| Compound | Symmetry | Case | Functional | Result | lab value |
|---|---|---|---|---|---|
| trigonal Ca2SF2 | #164 | temperature: 300 | self-consistent phonons (a learned potential corrected by r²SCAN, on DFT's structure as the potential relaxed it when warm) | SCPH vibrational entropy S_vib at 300 K (r2SCAN-corrected potential) 126.5 J/(mol K); dynamical stabilization temperature (SCPH, r2SCAN-corrected potential) 0.0 K | - |
| trigonal YScGaN3 | #156 | - | DFT (PBEsol) | absolute entropy at 298.15 K 119.28 J/(mol K); mean electronic dielectric constant ε_∞ 9.815; polarization-averaged long-wavelength refractive index 3.133 | - |
| tetragonal YNbO4 | #141 | - | a learned potential, quasi-harmonic to first order, at constant pressure, on a structure that the potential relaxed and DFT didn't | heat capacity at constant pressure at 300 K by a learned potential 115.2 J/(mol K) | - |
| CsRb2I3 | P-3m1 | - | PET-OMAD-S (machine-learned potential) | average linear thermal expansion coefficient at 300 K 43.46 ppm/K; Grüneisen γ(300 K) 1.705; heat capacity C_p at 300 K 158.76 J/(mol K); absolute entropy at 298.15 K 361.68 J/(mol K) | - |
| rock-salt LiBr | #225 | - | PET-OMAD-S (machine-learned potential) | average linear thermal expansion coefficient at 300 K 38.50 ppm/K; Grüneisen γ(300 K) 1.739; heat capacity C_p at 300 K 49.96 J/(mol K); absolute entropy at 298.15 K 72.46 J/(mol K) | linear thermal expansion coefficient 50 10⁻⁶/K (NaCl type), Grüneisen parameter 1.7 (298 K, thermal expansion), heat capacity 11.69 cal/(mol K) (298 K), standard entropy 74.27 J/(mol K) (298.15 K) |
| Pd5TlP3 | Cmcm | - | a learned potential, quasi-harmonic to first order, at constant pressure, on a structure that the potential relaxed and DFT didn't | heat capacity at constant pressure at 300 K by a learned potential 215.1 J/(mol K) | - |
| cubic ZrRh2Be | #225 | element: Be | PBEsol, harmonic | ratio of upper to lower edge frequency of the lowest phonon band gap (PBEsol, 1 if no gap) 1.23; E_ZPE from PBEsol phonons 38.2 meV per atom; vibrational contribution to the entropy at T = 298 K from DFT-PBEsol 114.4 J/(mol K); PBEsol beryllium phonon band center 310 cm⁻¹; Be-sublattice mean force constant with the PBEsol functional 52 N/m; single-axis r.m.s. vibration amplitude of beryllium at 0 K calculated with the PBEsol functional 0.0789 Å | - |
| CsNi2Sb2 | C2/m | - | a learned potential, harmonic, on a structure that the potential relaxed and DFT didn't | first phononic band gap edge ratio from a machine-learned interatomic potential (upper/lower, 1 when there is no gap) 1.1; zero-point energy from a machine-learned potential 24.1 meV per atom; S_vib (298 K, MLIP) 211.5 J/(mol K) | - |
| α-Mg3Bi2 | P-3m1 | - | PET-OMAD-S (machine-learned potential) | lowest zone-centre optic mode frequency (negative when imaginary) 54.93 cm⁻¹; average linear thermal expansion coefficient at 300 K 15.87 ppm/K; basal-plane linear expansion coefficient α_⊥ at 300 K 5.816 ppm/K; linear thermal expansivity along c at 300 K 35.97 ppm/K; Grüneisen γ(300 K) 1.279; heat capacity C_p at 300 K 121.95 J/(mol K) | - |
| tetragonal LaB2C2 | #127 | - | r²SCAN, quasi-harmonic to first order, at constant pressure | r2SCAN isobaric heat capacity at 300 K 73.5 J/(mol K) | - |
| hexagonal BaO | #194 | - | r²SCAN, harmonic, at constant volume | lattice specific heat at 298 K in the harmonic approximation (r2SCAN) 46.2 J/(mol K) | BaO (Fm-3m): heat capacity 47.78 J/(mol K) |
| tetragonal InGa2AlP4 | #111 | - | DFT (PBEsol) | lowest zone-centre optic mode frequency (negative when imaginary) 77.16 cm⁻¹; average linear thermal expansion coefficient at 300 K 4.010 ppm/K; Grüneisen γ(300 K) 0.568; heat capacity C_p at 300 K 174.48 J/(mol K); absolute entropy at 298.15 K 214.16 J/(mol K) | - |
| HInO2 | Pmn21 | - | DFT (PBEsol) | lowest zone-centre optic mode frequency (negative when imaginary) 99.41 cm⁻¹; average linear thermal expansion coefficient at 300 K 6.859 ppm/K; Grüneisen γ(300 K) 1.096; heat capacity C_p at 300 K 62.00 J/(mol K); absolute entropy at 298.15 K 61.52 J/(mol K) | - |
| AlB2-type NbB2 | #191 | - | DFT (PBEsol) | absolute entropy at 298.15 K 39.09 J/(mol K) | standard entropy 37.7 J/(mol K) (298 K) |
| tetragonal RbOH·2H2O | #107 | - | r²SCAN+rVV10, harmonic | edge wavenumber ratio ν_high/ν_low for the first gap in the r2SCAN lattice vibration spectrum (1 in the absence of a gap) 1.04; DFT-r2SCAN zero point energy 195.6 meV per atom; S_vib(298 K, r2SCAN) 152.1 J/(mol K); lattice specific heat at 298 K in the harmonic approximation (r2SCAN) 115.2 J/(mol K) | - |
| cubic Nb | #229 | - | DFT (PBEsol) | average linear thermal expansion coefficient at 300 K 7.278 ppm/K; Grüneisen γ(300 K) 1.690; heat capacity C_p at 300 K 25.08 J/(mol K); absolute entropy at 298.15 K 35.34 J/(mol K) | linear thermal expansion coefficient 7.1 10⁻⁶/K (bcc, 298 K), Grüneisen parameter 1.6 (bcc, 293 K), heat capacity 25.3 J/(mol K) (annealed), standard entropy 36.4 J/(mol K) (298.15 K, evaluated compilation) |
| cubic CsTlSnBr6 | #216 | element: Tl | a learned potential, harmonic, on a structure that the potential relaxed and DFT didn't | first phononic band gap edge ratio from a machine-learned interatomic potential (upper/lower, 1 when there is no gap) 1.11; zero-point energy from a machine-learned potential 17.3 meV per atom; S_vib (298 K, MLIP) 476.1 J/(mol K); thallium phonon band centre from a machine-learned interatomic potential 17 cm⁻¹ | - |
| antiperovskite Ni3InN | - | - | PET-OMAD-S (machine-learned potential) | lowest zone-centre optic mode frequency (negative when imaginary) 126.5 cm⁻¹; average linear thermal expansion coefficient at 300 K 11.29 ppm/K; Grüneisen γ(300 K) 2.017; heat capacity C_p at 300 K 111.65 J/(mol K); absolute entropy at 298.15 K 144.90 J/(mol K) | - |
| LiSnF3 | P63mc | - | PBEsol, harmonic | ratio of upper to lower edge frequency of the lowest phonon band gap (PBEsol, 1 if no gap) 1; E_ZPE from PBEsol phonons 43.0 meV per atom; vibrational contribution to the entropy at T = 298 K from DFT-PBEsol 143.0 J/(mol K) | - |
| tetragonal LaAuSb2 | #129 | - | PET-OMAD-S (machine-learned potential) | lowest zone-centre optic mode frequency (negative when imaginary) 32.66 cm⁻¹; average linear thermal expansion coefficient at 300 K 16.01 ppm/K; Grüneisen γ(300 K) 2.035; heat capacity C_p at 300 K 100.96 J/(mol K); absolute entropy at 298.15 K 197.72 J/(mol K) | - |
| orthorhombic NaAlSeS | #46 | element: Na | PBEsol, harmonic | ratio of upper to lower edge frequency of the lowest phonon band gap (PBEsol, 1 if no gap) 1.1; E_ZPE from PBEsol phonons 36.5 meV per atom; vibrational contribution to the entropy at T = 298 K from DFT-PBEsol 130.8 J/(mol K); PBEsol sodium phonon band center 115 cm⁻¹; Na-sublattice mean force constant with the PBEsol functional 21 N/m; single-axis r.m.s. vibration amplitude of sodium at 0 K calculated with the PBEsol functional 0.0871 Å | - |
| tetragonal KSrNbO4 | #129 | - | a learned potential, harmonic, at constant volume, on a structure that the potential relaxed and DFT didn't | harmonic heat capacity at 298 K by a learned potential 143.5 J/(mol K) | - |
| SnGe3O8 | Immm | - | DFT (PBEsol) | average linear thermal expansion coefficient at 300 K 5.735 ppm/K; Grüneisen γ(300 K) 1.220; heat capacity C_p at 300 K 216.0 J/(mol K); absolute entropy at 298.15 K 187.7 J/(mol K) | - |
| HoAl2 | Fd-3m | - | PBEsol, quasi-harmonic to first order, at constant pressure | PBEsol specific heat at constant pressure at 300 K 71.1 J/(mol K) | - |